Calculated properties

tetragonal Ag₄PdMg₅ (No. 123) / DFT (r2SCAN) / resistivity rise at 300 K: 0.35 % per K / resistivity at 77 K: 0.87 μΩ cm / resistivity of 8nm wire along best of three axes at 300 K: 12 μΩ cm / current weighted mean free path at 300 K: 22 nm / Drude lifetime at 300 K: 17 fs / electronic thermal conductivity by Wiedemann Franz at 300 K: 160 W/(m K)
orthorhombic C₃H₇NO₂S (No. 19) / HSE06+D3(BJ) (remark: doubtful: it includes the strain energy of another functional's geometry) / formation energy: -0.49 eV per atom; vs experiment: formation enthalpy -534 kJ/mol
monoclinic InCu₅Pt₆ (No. 10) / DFT (r2SCAN) / permittivity at 633 nm (ε1): -6.7 / permittivity at 633 nm (ε2): 16
orthorhombic Cr₃VB₂ (No. 42), uniaxial strain ε = -0.8% along [001] / hybrid DFT (HSE06) / computed band gap: 0.00 eV
ScPtCu (I4mm), (100) surface, 5.0 Å film / PET-OMat-S (machine-learned potential) / surface energy: 1.70 J/m²
hexagonal Sn₂Cu₄Hf₃ (No. 189) / DFT (r2SCAN) / volume: 17.2 Å³ per atom
Y3Au2Al7 (R-3m) / DFT (r2SCAN) (remark: metallic, and in good metals electrons carry most of the heat) / bulk over shear modulus: 1.54 / longitudinal sound speed: 5.49 km/s / transverse sound speed: 3.24 km/s / mean sound speed: 3.59 km/s / Debye temperature: 399 K / minimum lattice thermal conductivity: 0.93 W/(m K)
spinel VMg₂O₄, O-site Cl (Cl_O), Cl doping level: 12.5% / hybrid DFT (HSE06) / net spin moment of the cell: 3 μB / largest spin moment on one atom: 1.810 μB
tetragonal Ga₂MgSiAs₄ (No. 121), Ga vacancy defect (VGa), at the defect's most favorable μ limit / r²SCAN with HSE06 band edges (remark: further charges may be stable) / formation energy with Fermi level at valence band top (charge +3): 1.77 eV / formation energy with Fermi level at valence band top (charge +2): 1.86 eV / formation energy with Fermi level at valence band top (charge +1): 1.87 eV / formation energy with Fermi level at valence band top (charge 0): 2.78 eV / formation energy with Fermi level at valence band top (charge -1): 3.44 eV / formation energy with Fermi level at valence band top (charge -2): 3.96 eV
monoclinic Al₃NiCo₂ (No. 12), biaxially strained by -1.5% in the (001) plane / DFT (r2SCAN) / volume: 11.6 Å³ per atom
MnS6F2 (C2/m) / r²SCAN+rVV10 / hole density of states mass: 4.1 m_e / effective density of valence states at 300 K: 2.1e+20 per cm³ / distance to the next valence band of its spin: 0.14 eV
AlB2-type ZrB₂ / DFT (r2SCAN) / formation energy: -1.06 eV per atom; vs experiment: formation enthalpy -73.8 kcal/mol (298 K)
triclinic C₁₀H₁₁AuIN₃ (No. 2) / r²SCAN+rVV10 / electrons per atom (filled shells, Au 5d): 9.6 / band centre from the valence band top (filled shells, Au 5d): -2.89 eV / electrons per atom (filled shells, C 2p): 2.8 / band centre from the valence band top (filled shells, C 2p): -5.76 eV / electrons per atom (filled shells, N 2p): 2.9 / band centre from the valence band top (filled shells, N 2p): -5.89 eV
orthorhombic CrLiO₂ (No. 62), temperature: 300, grain: 20 / DFT (r2SCAN) (remark: without scattering by spins) / lattice thermal conductivity in its best direction at 300 K by the Boltzmann equation in r2SCAN: 19.67 W/(m K) / mean lattice thermal conductivity with one isotope of each element at 300 K by the Boltzmann equation in r2SCAN: 14.82 W/(m K) / lattice thermal conductivity along a at 300 K by the Boltzmann equation in r2SCAN: 12.30 W/(m K) / lattice thermal conductivity along b at 300 K by the Boltzmann equation in r2SCAN: 19.67 W/(m K) / lattice thermal conductivity along c at 300 K by the Boltzmann equation in r2SCAN: 11.80 W/(m K)
monoclinic Cd₄MgS₅ (No. 8), S-site Cl (ClS) (site 2 of 5), 1 out of 15 / BLYP (remark: doubtful) / net spin moment of the cell: 0.001 μB / largest spin moment on one atom: 0.000 μB
tyrrellite (Co₂CuSe₄) / DFT (r2SCAN) / mean Bader charge (Cu): 0.45 e / mean Bader charge (Co): 0.58 e / mean Bader charge (Se): -0.40 e